According to r2SCAN meta-GGA, Ti2Sn3 in Cmce, orthorhombic has an imaginary dielectric function ε2 (interband only) at 3 eV of 17 and an imaginary dielectric function ε2 (interband only) at 5 eV of 13.
When VO (Fm-3m) is measured, the volume is 8.57 Å³/atom (diffraction). At the r²SCAN+D3(BJ) level, VO in P4/nmm, tetragonal shows a volume per atom of 8.7 Å³ per atom.
At the HSE06 hybrid DFT level, the (11-20) surface of gamma-MnS in P63mc (ending in MnS over MnS, from the bulk band edges) shows a valence band maximum below the vacuum level of 6.91 eV.
At the r²SCAN shifted to the HSE06 gap level, EuSc(BO3)2 in R-3, rhombohedral shows an ordinary-ray index of refraction at a wavelength of 589 nm of 1.92 and a refractive index nc at 589 nm of 1.81.
At the r2SCAN meta-GGA level, Fe2Ni3Ir5 in C2/m, monoclinic shows a stiffness matrix element C46 of -0.9 GPa.
At the r2SCAN meta-GGA level, MnHf2TaN5 in P1, triclinic shows a magnetic moment per atom of 0.00 μ_B/atom.
At the PET-MAD-S 1.6 (machine-learned potential) level, Mg2PdAu3Zn10 in Cm shows a polycrystalline transverse sound velocity of 1.840 km/s and a Debye characteristic temperature from elastic data of 244.6 K.
At the r²SCAN+U+rVV10 level, BaHgMnCl4 in P2_1/m, monoclinic shows an occupation n_5p per Ba atom of 6.0, a Ba 5p-band center vs. VBM (occupied states) of -11.86 eV, an occupation n_5d per Hg atom of 10, a Hg 5d-band center vs. VBM (occupied states) of -4.54 eV, an occupation n_3d per Mn atom of 5.2 and a Mn 3d-band center vs. VBM (occupied states) of -3.18 eV.
At the PBEsol+DMFT level, CaPd3V4O12 in Im-3 shows a maximum long-time d-shell magnetic moment in the paramagnetic phase of 0.542 μ_B and a max. instantaneous d moment of 1.538 μ_B.
According to HSE06 + spin-orbit coupling, Mg3Ta6O11 in P-3m1, trigonal has a Seebeck coefficient at zero doping and 600 K with 1/τ(E) ∝ DOS(E) of 194 μV K⁻¹ and a Seebeck coefficient at zero doping and 900 K with 1/τ(E) ∝ DOS(E) of -19 μV K⁻¹.
At the r2SCAN meta-GGA level, Ba5Nb4O15 in P-3m1 shows a density ρ of 6.24 g/cc, an energy above the convex hull of competing phases of -42 meV/atom and a cohesive energy of the solid of 6.48 eV atom⁻¹.
At the r²SCAN+U level, NaTiP2O7 in P2_1/c, monoclinic shows an energy above hull (E_hull) of 0.0 meV/atom and a density ρ of 3.05 g/cc.